Simulation summary

According to PBEsol+D3(BJ), wurtzite ZnS [P63mc] (+3% biaxial strain in the (0001) plane) has a conduction-band effective mass of 0.17 m_0. Experiment gives unstrained ZnS (P63mc) an electron mass of 0.28 m_e (experimental value quoted from Madelung's 1992 compilation).
At the MACE-MPA-0 (machine-learned potential) level, Mo₂TaN₃ [P6̄2m] shows an incompressibility of 405 GPa.
According to DFT-PBEsol, NaCl-type potassium bromide has a G_VRH of 8.14 GPa, a Young's modulus (Voigt–Reuss–Hill average) of 20.79 GPa, an elastic stiffness constant C11 of 36.86 GPa, an elastic stiffness constant C12 of 4.84 GPa, an elastic stiffness constant C44 of 4.99 GPa and a Poisson's ratio (Voigt–Reuss–Hill average) of 0.277. Experiment gives KBr (Fm-3m) a shear modulus of 7.2 GPa (rocksalt), a Young's modulus of 26.9 GPa (cubic, single crystal), a C11 of 40.9 GPa (3 K, ultrasonic pulse-echo overlap), a C12 of 5.8 GPa (cubic, single crystal, 298 K), a C44 of 5.1 GPa (cubic, single crystal, 298 K) and a Poisson's ratio of 0.283 (298.15 K).
At the DFT-r2SCAN level, Zr₂HfCN₂ [P3̄m1] shows a lowest zone-center optical phonon frequency (negative if imaginary) of 108.6 cm⁻¹.
At the DFT-PBE level, Bi₂BaKO₆ [Fm3̄m] shows a mean atomic volume of 16.2 A^3/atom.
At the PET-OMAD-S (machine-learned potential) level, AlBNAs [R3m] shows a lowest zone-center optical phonon frequency (negative if imaginary) of 150.1 cm⁻¹.
According to DFT-PBEsol, ZrBeB [P-6m2] has a volumetric mass density of 5.35 g/cm³ and a Fermi-level density of states of 0.37 per eV per atom.
According to DFT-r2SCAN, NaNi4P3 [P4/mmm] has a volumetric mass density of 5.69 g/cm³, an E_hull (compound itself excluded from the hull) of 2 meV/atom, an energy of cohesion of 4.29 eV per atom and a Fermi-level density of states of 0.58 per eV per atom.
According to DFT-PBEsol, BiSnNb₆ [Pm3̄] has a formation energy of -0.12 eV per atom.
According to DFT-PBEsol, a neutral B-on-N antisite (next to 1 Al and 3 B) in AlBN2 [P3m1] (36-atom cell) has an average outward displacement of the defect's nearest neighbors of 0.063 Å and a largest atomic shift in the host crystal of 0.141 Å.
At the DFT-r2SCAN level, MnLu₂O₂I₄ [P4̄m2] shows a magnetization μ_0M (r2SCAN) of 0.00 T.
According to DFT-PBEsol, Tc [Fm-3m] has a density of states within about 0.2 eV of the Fermi energy of 1.084 states/eV per atom, an average Fermi velocity of 6.977 10⁵ m/s, an elastic stiffness constant C11 of 474.5 GPa, an elastic stiffness constant C12 of 252.1 GPa, a Poisson's ratio (Voigt–Reuss–Hill average) of 0.303 and a longitudinal sound velocity vl (polycrystalline) of 6.724 km s⁻¹. As measured, Tc (hcp, P63/mmc) has a Poisson's ratio of 0.316 (polycrystal, 78 K) and a longitudinal speed of sound of 6.22 km/s (polycrystal, 298 K).
According to r2SCAN+rVV10, LuHf2Ru3Si3 [Ama2] has a formation energy of -0.97 eV per atom.
At the DFT-PBE level, NiCa₃ [Pnma] shows a mean atomic volume of 30.2 A^3/atom.
According to DFT-r2SCAN, Cd₈Ag₅Pd₃ [Pmm2] has a hyperbolic bandwidth of 0.00 eV, a chroma in the L*a*b* color space of 27, a L* of 88, an a* of 3, a b* (yellowness/blueness) of 27 and a lowest of the three principal plasma energies of 7.46 eV.
At the r2SCAN+rVV10 level, CuCaAs [P6₃/mmc] shows a volumetric mass density of 5.05 g/cm³, an E_hull (compound itself excluded from the hull) of -86 meV/atom and an energy of cohesion of 4.08 eV per atom.
According to DFT-PBEsol, Pb₂P₂O₇ (lead pyrophosphate) [P2₁/c] ((001)-plane biaxial strain: +1.5%) has a longest P bond length in the first coordination shell of 1.597 Å and a lattice strain Δd/d0 of the (001) planes of -0.349 %.
At the G0W0 with spin-orbit coupling level, beta-rubidium silanide shows a computed VBM–CBM gap of 3.85 eV.
According to DFT-r2SCAN, Li2CoOS [Pmc21] has a volumetric mass density of 3.47 g/cm³ and an energy of cohesion of 4.10 eV per atom.
According to DFT-PBE, Pr₃O₃I₂Cl [C2/m] (remark: 4f levels left out) has a computed lowest direct bandgap of 4.12 eV.
At the DFT-r2SCAN level, anti-Ruddlesden–Popper Ba₄As₂O [I4/mmm] shows a volumetric mass density of 5.14 g/cm³, an E_hull (compound itself excluded from the hull) of -18 meV/atom and an energy of cohesion of 4.16 eV per atom.
According to r2SCAN+U, Ni₇K₆F₂₁ [R3̄] (remark: the magnetic order is undecided) has a site magnetic moment (max.) of 1.73 μ_B, a saturation magnetic polarisation Js of 0.24 T, a magnitude of the spin polarization at the Fermi level of 100 % and a ferromagnetic stabilization energy relative to the lowest competing magnetic order of -4 meV per magnetic atom.
At the GFN1-xTB (tight binding) level, B₂NP [P4̄m2] shows an incompressibility of 235 GPa.
According to DFT-r2SCAN, Zr₃La₄O₁₂ [R3] has a mean atomic volume of 14.4 A^3/atom.